Computed values

- Li2Mg3Cl8 (space group C2/m): a hybrid's calculation of manganese's light (HSE06 ΔSCF on r²SCAN+U's structure, scaled to measurement) photon energy of Mn(II) emission 1.871 eV
- ZnBa2Se3 (space group Pnma): a hybrid's calculation of manganese's light (HSE06 ΔSCF on r²SCAN+U's structure, scaled to measurement) photon energy of Mn(II) emission 2.05 eV
- MgZnSiO4 (space group Pnma): a hybrid's calculation of manganese's light (HSE06 ΔSCF on r²SCAN+U's structure, scaled to measurement) photon energy of Mn(II) emission 1.93 eV
- Sc2Zn2O5 (space group R3m): a hybrid's calculation of manganese's light (HSE06 ΔSCF on r²SCAN+U's structure, scaled to measurement) photon energy of Mn(II) emission 2.033 eV
- ZnSCl2 (space group C2), ion: Mn2+: a hybrid's calculation of manganese's light (HSE06 ΔSCF on r²SCAN+U's structure, scaled to measurement) photon energy of Mn(II) emission 2.35 eV
- Ca2ThMoO12AsP (space group I41md): a hybrid's calculation of manganese's light (HSE06 ΔSCF on r²SCAN+U's structure, scaled to measurement) photon energy of Mn(II) emission 2.33 eV
- CNGS (NbGa3Ca3Si2O14): a hybrid's calculation of manganese's light (HSE06 ΔSCF on r²SCAN+U's structure, scaled to measurement) photon energy of Mn(II) emission 2.127 eV
- AlCa2F7 (space group Pnma): a hybrid's calculation of manganese's light (HSE06 ΔSCF on r²SCAN+U's structure, scaled to measurement) photon energy of Mn(II) emission 2.341 eV
- Ta2MgSr3O9 (space group P21/c), ion: Mn2+: a hybrid's calculation of manganese's light (HSE06 ΔSCF on r²SCAN+U's structure, scaled to measurement) photon energy of Mn(II) emission 1.5 eV
- Ca2SrF6 (space group I4/mmm): a hybrid's calculation of manganese's light (HSE06 ΔSCF on r²SCAN+U's structure, scaled to measurement) photon energy of Mn(II) emission 2.41 eV